formula	symmetry	system	functional	remark	top zone-centre optical mode [cm-1]	observed
Fe4P5O13	P-1	-	DFT (PBEsol)	not the ground state; without LO-TO splitting	831	-
Sr-Mg-Sn compound SrMg2Sn2	P4/nmm	-	PET-OMAD-S (machine-learned potential)	without LO-TO splitting	292	-
ScRhTe	F-43m	+2.25% biaxial strain in the (001) plane	PET-MAD-S 1.6+D3(BJ) (machine-learned potential)	without LO-TO splitting	234	-
Nd3MnAlS7 (neodymium manganese aluminum sulfide)	P6_3	-	DFT (r2SCAN)	without LO-TO splitting	479	-
AgTaCl6	R-3	+1.5% biaxial strain in the (0001) plane, other dimensions held	DFT (PBEsol)	without LO-TO splitting	370	-
Mg-Y-Ag compound Mg2YAg	F-43m	-	SevenNet-0 (machine-learned potential)	without LO-TO splitting	209	-
K4CdV5O15Cl	P4	-	DFT (r2SCAN)	without LO-TO splitting	1037	-
Sr2PbO4	I4/mmm	-	DFT (PBEsol)	without LO-TO splitting	632	-
AsOF	Pna2_1	-	rVV10	doubtful: it relaxed to a cell whose proportions differ from the given one's by over 8%; without LO-TO splitting	727	-
scandium disilicide (ScSi2)	P6/mmm	-	DFT (LDA)	without LO-TO splitting	466	-
Ti5CoSi2 (titanium cobalt silicide)	P-4m2	-	DFT (PBEsol)	without LO-TO splitting	339	-
Al4P2AsSb	R3m	-	DFT (r2SCAN)	without LO-TO splitting	439	-
Mg-La-Pt-Cd compound Mg4La2PtCd	Amm2	-	DFT (PBEsol)	without LO-TO splitting	269	-
fluorite-type platinum dialuminide	Fm-3m	-2.4% uniaxial strain along [001]	DFT (LDA)	without LO-TO splitting	326	-
Sc-Pt-Zn compound Sc3PtZn2	P-3m1	-	PET-OMat-S (machine-learned potential)	without LO-TO splitting	236	-
CaBi2O4 (calcium bismuth oxide)	C2/c	-	DFT (r2SCAN)	without LO-TO splitting	653	-
Hf2Si	I4/mcm	-	DFT (r2SCAN)	without LO-TO splitting	349	-
Tm(SeO3)Cl	Pnma	-	DFT (r2SCAN)	without LO-TO splitting	881	-
Ta-Ag-Zn-In compound TaAgZnIn	P4mm	-	DFT (PBEsol)	without LO-TO splitting	202	-
PtNiGe2Si2	R-3m	-	DFT (r2SCAN)	without LO-TO splitting	299	-
Ag2HgGeS2TeSe	P1	-	DFT (PBEsol)	without LO-TO splitting	352	-
PdAuZn	I4mm	+1.5% biaxial strain in the (001) plane	hybrid DFT (HSE06)	without LO-TO splitting	176	-
Ni2ZrSb	P63/mmc	-	DFT (r2SCAN)	without LO-TO splitting	231	-
N	C2221	at 1 GPa	r2SCAN+D3(BJ)	without LO-TO splitting	2417	N2 (Pa-3) at ambient pressure: highest zone-centre phonon 2328 cm⁻¹ (Raman)
Mg2CdHgSe4 (magnesium cadmium mercury selenide)	Pm	+1.5% biaxial strain in the (100) plane, other dimensions held	DFT (r2SCAN)	without LO-TO splitting	287	-
YCo3O6 (yttrium cobalt oxide)	C2/m	-	r2SCAN+U	without LO-TO splitting	666	-
LiLa2AuO2Se2	P-4m2	-	vdW-DF-C09	without LO-TO splitting	446	-
La2PdIrIn4	Amm2	-	PET-OMAD-S (machine-learned potential)	without LO-TO splitting	158	-
Sc-Ag-Ga compound Sc2AgGa3	Pmm2	at 8 GPa	DFT (PBEsol)	without LO-TO splitting	281	-
BaAg2S2 (barium silver sulfide)	I4_1/amd	-	Hartree-Fock	without LO-TO splitting	298	-
YInF4	C2/c	-	DFT (PBEsol)	without LO-TO splitting	527	-
SrNiCuSi	P63mc	-	MACE-MPA-0 (machine-learned potential)	without LO-TO splitting	327	-